Calculated properties

[r2SCAN+U] BaSrVF6 (P-31c): shear modulus G = 16.2 GPa, elastic modulus (E) = 44.1 GPa, Poisson's ratio ν = 0.36, ρ_calc = 3.92 g/cm3, B = 48.8 GPa, universal anisotropy index (5G_V/GR + KV/KR − 6) = 2.2
[DFT-r2SCAN] Ge3HfPt3Sc2 (No. 38): density of states at the Fermi level with spin-orbit coupling = 0.58 per eV per atom
[r2SCAN+U] Ca2Fe5Mn3O24Sr6 (No. 3): computed energy gap = 0.00 eV
[DFT-r2SCAN] Au6PdV (No. 123): largest local spin moment inside an integration sphere = 2.56 μB
[r2SCAN+rVV10] Se5V (No. 63), at 300 K: third-order force as a percentage of the second-order force for classical thermal displacements = 17, four-phonon percentage of the total scattering rate of heat-carrying phonons = 7, Wigner coherence term as a percentage of total κL = 3
[DFT-r2SCAN] CoP2 (cobalt diphosphide) (No. 14): computed smallest direct gap = 0.58 eV; vs experimental value: band gap = 0.34 eV (powder, temperature dependence of resistivity)
[DFT-r2SCAN] NaGaSiS4 (Cmcm): abs(CQ) for Ga = 8.44 MHz, highest ν_NQR(Ga) = 4.22 MHz, principal EFG component Vzz at the Si site = 0.50 ×10²¹ V/m², η of the EFG at Si = 0.18
[DFT-r2SCAN] InLu2 (No. 194): Fermi-level DOS projected onto Lu 5d orbitals (per eV per Lu atom) = 1.18, Fermi-level DOS projected onto Lu 4f orbitals (per eV per Lu atom) = 0.002, Fermi-level DOS projected onto In 5s orbitals (per eV per In atom) = 0.011, Fermi-level DOS projected onto In 5p orbitals (per eV per In atom) = 0.23
[DFT-r2SCAN] ZrPtAuIn (F-43m): unscreened intraband plasma energy = 5.26 eV, lowest plasmon energy = 12.74 eV, negative of the ratio of the real to the imaginary part of the permittivity at 633 nm = 0.07, fraction of incident sunlight absorbed by an opaque specimen = 43 %, VLT (10 nm film) = 29 %, interband ε2 averaged over 800–2500 nm = 29
[DFT-r2SCAN] La8TiIr24Ga15 (Cmm2), (001) surface: surface energy per unit area = 1.78 J m-2
[a model fitted to full electron-phonon transport (PBEsol, on bands fitted to HSE06's, with spin-orbit coupling)] ZnBe2Te3 (Cc): optimised power factor S²σ for hole doping (directional mean, model calibrated on full matrix elements) = 18 μW/(cm K²)
[DFT-HSE06] AlLa4O12Y3 (No. 2), +2.4% biaxial strain in the (100) plane, other dimensions held: computed energy gap = 5.78 eV
[r2SCAN+rVV10] C6H7NO6S2 (P-1): energy above the convex hull = 357 meV atom⁻¹, cohesive energy = 4.54 eV/atom, ρ_calc = 1.85 g/cm3
[r2SCAN+rVV10 with HSE06 band edges] TiPtGe (110) on CuInTe2 (110): ΔEv (film relative to the substrate) = 0.166 eV, ΔEc (film relative to the substrate) = 0.839 eV
[r2SCAN+U shifted to the HSE06 gap] Sr2FeAl3O8 (P21): long-wavelength refractive index = 1.69, high-frequency dielectric constant = 2.85, optical constant n at 589 nm = 1.71, Δn (long-wavelength limit) = 0.016, optical anisotropy Δn (589 nm) = 0.017, Abbe number Vd = 42
[DFT-r2SCAN] BS3Y4 (No. 65): Y 4d PDOS per atom integrated over occupied states = 2.0, B 2p PDOS per atom integrated over occupied states = 2.7, band center ε_2p − EF of occupied B states = -1.14 eV, S 3p PDOS per atom integrated over occupied states = 4.7, band center ε_3p − EF of occupied S states = -4.89 eV